Calculated properties

compound & space group & case & method & remark & result & observed \\
\hline
SnIn & P2₁/m & - & DFT-r2SCAN & - & field gradient Vzz (In) -5.71 ×10²¹ V/m²; field gradient's asymmetry (In) 0.02; quadrupole coupling size (In) 107 MHz; highest NQR line (In) 17.8 MHz; field gradient Vzz (Sn) -5.84 ×10²¹ V/m²; field gradient's asymmetry (Sn) 0.07 & - \\
Mn₄SiO₇TeCl₂ & P2₁/m & - & DFT-HSE06 & - & sizes of the largest moments within atomic spheres (Mn) 4.26 μB & - \\
PuLa₂Rb₃Se₆ & C2/m & - & r2SCAN+rVV10 & - & electrons per atom (filled shells, Rb 4p) 6.0; band centre from the valence band top (filled shells, Rb 4p) -11.12 eV; electrons per atom (filled shells, La 5d) 1.7; electrons per atom (filled shells, La 4f) 0.2; band centre from the valence band top (filled shells, La 4f) -1.61 eV; electrons per atom (filled shells, Pu 6d) 2.0 & - \\
TaMn2Fe6 & R-3 & (5-1-43) surface & DFT-r2SCAN & - & work function 4.0 eV & - \\
Na2Co5Mo4O16Cl4 & P-1 & - & DFT-HSE06 & - & calculated band gap 3.5 eV & - \\
(111)-oriented cesium tetrachloroaurate surface & C2/c & terminated by Cl over Cl, Cl, Cl and Cs & r2SCAN+rVV10 & - & outer atoms move out from slab middle (Cl) -0.04 Å & - \\
TaInF₆ & Fm3̄m & - & DFT-r2SCAN & has imaginary modes & static permittivity 9 & - \\
rhombohedral barium bismuthate & - & - & r2SCAN shifted to the HSE06 gap & - & refractive index at long wavelengths 2.71; electronic permittivity 7.35; refractive index at 589 nm 1.97; birefringence at long wavelengths 0.086; birefringence at 589 nm 0.248; onset of direct absorption at 1 per μm 1.83 eV & BaBiO3 (C2/m): electronic permittivity = 5.7 \\
Cr₂TiB₂ & I4/mmm & - & DFT-r2SCAN & - & states at the Fermi level per eV per atom of its element (Ti 3d) 0.57; states at the Fermi level per eV per atom of its element (Cr 3d) 0.50; states at the Fermi level per eV per atom of its element (B 2p) 0.096 & - \\
Ga₄Cu₃PdCa₂ & P4̄m2 & - & DFT-r2SCAN & - & electrons per atom (filled shells, Ga 4p) 2.6; band centre from the Fermi level (filled shells, Ga 4p) -2.69 eV & - \\
NpPbBO₆ & C2 & - & DFT-r2SCAN & - & electron density of states mass 31 m_e; effective density of conduction states at 300 K 4.2e+21 per cm³; distance to the next conduction band 0.19 eV; hole mass 1.0 m_e; hole density of states mass 1.5 m_e; effective density of valence states at 300 K 4.5e+19 per cm³ & - \\
sodium octafluorotantalate & C2/c & - & PET-OMat-S+D3(BJ) (machine-learned potential) & - & volume 12 Å³ per atom & volume = 12.28 Å³/atom (153 K, diffraction) \\